| Compound | Space group | Case | Theory | Remark | Result | expt. |
|---|---|---|---|---|---|---|
| W3Mo5 | Amm2 | - | DFT-r2SCAN | - | real part of the relative permittivity at 633 nm 3.8; Im(ε) at 633 nm 31 | - |
| La₂Cl₅ | No. 11 | - | r²SCAN+rVV10 | - | B0 34 GPa | - |
| KTlOs₂O₈ | No. 12 | - | DFT-r2SCAN | - | electron effective mass 9.50 mₑ | - |
| ordered Cd₀.₅Hg₀.₅Se | No. 123 | on the lattice of CdHgS2 | DFT-HSE06 | - | calculated E_gap 0.00 eV | - |
| Rb₂KTeH | No. 123 | +3% uniaxial strain along [100], other dimensions held | DFT-PBEsol | - | lowest ω_opt(Γ) (< 0 if imaginary) 31.77 cm-1; average ε∞ 3.995; static refractive index n(0) averaged over directions 1.999 | - |
| Sr₂CrO₅ | No. 12 | - | DFT-r2SCAN | - | conduction-band density-of-states effective mass 15 mₑ; NC (300 K) 1.5e+21 cm⁻³; energy difference between the first and second conduction bands 0.00 eV; hole effective mass 2.9 mₑ; hole DOS effective mass 5.5 mₑ; effective density of states at the valence band edge at 300 K 3.2e+20 cm⁻³ | - |
| In2WO6 | P321 | - | DFT-HSE06 | - | calculated minimum direct energy gap 4.23 eV | - |
| PtSnF₆ | No. 12 | at 300 K | r²SCAN+rVV10 | - | phonon thermal conductivity (κph) 2.5 W/(m K); phonon thermal conductivity of the isotopically pure crystal 2.5 W/(m K); lattice thermal conductivity at a grain size of 100 nm 2.1 W/(m K); lattice thermal diffusivity 1.0 mm²/s; isochoric volumetric heat capacity 2.41 MJ/(m³ K); heat-capacity-weighted anharmonic phonon linewidth as a percentage of frequency 4.6 | - |
| Zr3Au | P4/mmm | - | DFT-HSE06 | - | calculated E_gap 0.00 eV | Zr3Au (Pm-3n): band gap = 0 eV (a metal, no gap) |
| Sc2S3-type lutetium(III) selenide | - | - | r²SCAN+rVV10 | - | electron effective mass 0.36 mₑ | - |
| LaAg3P2S8 | C2/c | - | DFT-r2SCAN | - | √⟨u²⟩ per Cartesian component for Ag at 298 K 0.166 Å; √⟨u²⟩ per Cartesian component for La at 298 K 0.118 Å; √⟨u²⟩ per Cartesian component for P at 298 K 0.113 Å; √⟨u²⟩ per Cartesian component for S at 298 K 0.133 Å | - |
| Au₂CdSiTe₄ | No. 121 | - | sX-LDA | - | calculated E_gap 0.32 eV | - |
| magnesium niobate (MgNb₂O₆) | No. 14 | at 300 K | DFT-r2SCAN | - | lattice contribution to the thermal conductivity parallel to a 6.2 W/(m K); lattice thermal conductivity κl in the b direction 4.3 W/(m K); c-axis lattice thermal conductivity 5.1 W/(m K) | - |
| Ca₂NiRhO₆ | No. 12 | - | r²SCAN+U | - | Bader volume averaged over Ca sites 11.5 Å^3; Bader volume averaged over Ni sites 8.1 Å^3; Bader volume averaged over Rh sites 9.5 Å^3; Bader volume averaged over O sites 12.0 Å^3 | - |
| scandium oxysulfide (Sc₂O₂S) | No. 164 | - | DFT-r2SCAN | - | 298 K rms displacement ⟨u_c²⟩^(1/2) of scandium atoms 0.066 Å; rms vibrational amplitude of scandium in a direction perpendicular to c at 298 K 0.064 Å; 298 K rms displacement ⟨u_c²⟩^(1/2) of oxygen atoms 0.069 Å; rms vibrational amplitude of oxygen in a direction perpendicular to c at 298 K 0.073 Å; 298 K rms displacement ⟨u_c²⟩^(1/2) of sulfur atoms 0.069 Å; rms vibrational amplitude of sulfur in a direction perpendicular to c at 298 K 0.073 Å | - |
| CsCe₂AgS₅ | No. 140 | - | r²SCAN+rVV10 | - | electron effective mass 18.00 mₑ | - |
| NdPS | Pnma | interstitial H, in the growth that favours it most | r²SCAN with HSE06 band edges | - | defect formation energy E^f for a mid-gap Fermi level 0.93 eV | - |
| Cu2ZnSiSe2S2 | Fmm2 | - | DFT-r2SCAN | signs depend on the cell's orientation | 42 component of the linear electro-optic tensor r -1.39 pm/V; 23 component of the linear electro-optic tensor r -1.20 pm/V; 51 component of the linear electro-optic tensor r 1.03 pm/V; 33 component of the linear electro-optic tensor r -0.72 pm/V; 13 component of the linear electro-optic tensor r 0.66 pm/V | - |
| Sn₅(BF₄)F₉ | No. 14 | vacancy on the F sublattice (V_F), site 4e at 0.12 0.02 0.5 | DD-RSH-CAM | further charges may be stable | donor level (1+/0) above Ev 4.02 eV; donor ionization energy (1+/0) 2.46 eV; acceptor ionization energy (0/1-) 4.21 eV; acceptor level (0/1-) below Ec 2.27 eV | - |
| Ti₂AuGa | No. 65 | - | DFT-r2SCAN | - | Drude plasma energy ħΩ_p 3.14 eV; rms band velocity at the Fermi level 3.42 ×10⁵ m/s; product of resistivity and mean free path 18.9 ×10⁻¹⁶ Ω m²; ωp,min 2.69 eV; maximum plasma energy ħω_p 3.82 eV; ρλ product along the best axis 13.4 ×10⁻¹⁶ Ω m² | - |
| BiSb₃Se₆ | No. 11 | Sn replacing Bi (Sn_Bi) | r²SCAN+rVV10 with HSE06 band edges | - | acceptor ionization energy (0/1-) 0.00 eV; acceptor level (0/1-) below Ec 0.83 eV | - |
| Y6AuBi2 | P-62m | - | r²SCAN+rVV10 | - | DOS at EF 0.57 per eV per atom | - |
| Cr₂WSe₅ | No. 173 | - | r²SCAN+rVV10 | - | crystal density 6.69 g/cm^3; decomposition energy ΔEd (compound minus competing phases) 57 meV atom⁻¹; cohesion energy 4.37 eV atom⁻¹; density of states at the Fermi energy 0.19 per eV per atom | - |
| Lu₃B₅O₁₂ | No. 53 | vacancy on the O sublattice (V_O), site 4h at 0 0.24 0.07, in the growth that favours it most | r²SCAN with HSE06 band edges | further charges may be stable | defect formation energy of the +2 charge state for EF at the valence band edge -5.42 eV; defect formation energy of the +1 charge state for EF at the valence band edge -1.19 eV; defect formation energy of the 0 charge state for EF at the valence band edge 2.99 eV | - |